First-principles data

Compound  Space group  System  Functional  Remark  Magnetization M [Bohr magnetons per atom]  experimental value
NaRuO(AsO4)  C2/c  -  DFT (r2SCAN)  -  0.00  -
Zr3Sb  P42/n  -  DFT (PBEsol)  -  0.00  -
Ti5TaC4  C2/m  -  DFT (r2SCAN)  -  0.00  -
Ni2PdP  I-4  -  DFT (r2SCAN)  -  0.00  -
CrNbSe4S  P21/m  -  r²SCAN+rVV10  -  0.41  -
Ag2CuSbS4  I-42m  -  DFT (r2SCAN)  -  0.00  -
NbMnAl  P63/mmc  spins alternating (11-20) planes  hybrid DFT (HSE06)  -  0.00  -
AcNiPuO6  P312  -  r²SCAN+U  -  0.00  -
Ca2YWO6  C2/m  -  r²SCAN+U  -  0.00  -
NbMoMn3P5  P63mc  -  r²SCAN+rVV10  -  0.00  -
Sr2CuTeS5  Cmc21  -  DFT (r2SCAN)  -  0.00  -
Ba2PdGe  P21/m  -  DFT (r2SCAN)  -  0.00  -
K3Ac2PuSe6  C2/m  -  r²SCAN+rVV10  -  0.42  -
Bi13O20  R3  -  DFT (r2SCAN)  -  0.00  -
Cs2CoSiO4  Cmc21  -  r²SCAN+U  -  0.00  -
Co3Ni7  C2/m  -  OFR2  -  0.99  -
Mn2FeGa  F-43m  -3% biaxial strain in the (001) plane  HSE12  -  2.91  unstrained Mn2FeGa (tetragonal Heusler (D0_22-type), I4/mmm): saturation moment per atom 0.1775 μB (5 K, magnetometry)
Mg3O2  P3m1  -  DFT (r2SCAN)  -  0.00  -
NiPt3  P4/mmm  -  OFR2  not the ground state  0.43  -
Yb2Cr2C3  C2/m  -  DFT (r2SCAN)  -  0.00  -
Fe2Co2SiGe  Pmn21  -  DFT (r2SCAN)  -  1.21  -
alpha-Ta2C  -  -  DFT (r2SCAN)  -  0.00  -
BaCaMgP2  Cmc21  -  hybrid DFT (HSE06)  -  0.00  -
Mn3N  P6322  +1.6% biaxial strain in the (10-10) plane  hybrid DFT (HSE06)  -  2.50  -
CsBa3Mg7Al9N16  P1  -  DFT (r2SCAN)  -  0.00  -
CdCN2  R-3m  -  r²SCAN+rVV10  -  0.00  -
RbNaFe2I8  P-3  -  r²SCAN+U+rVV10  -  0.00  -
Tc2FeAl  P4/mmm  -  DFT (r2SCAN)  -  0.00  -
CaRuO3  R-3c  (11-20) slab, 5.5 Å film  HSE12  doubtful: the run may have ended in a false, metastable or unconverged electronic or spin state  0.00  -
MnScTiO5  Cmc21  -  r²SCAN+U  -  0.00  -
ScNi15Zn4  P4/mmm  -  DFT (r2SCAN)  -  0.33  -
Rb2MoOBr5  I4mm  -  r²SCAN+U+rVV10  -  0.00  -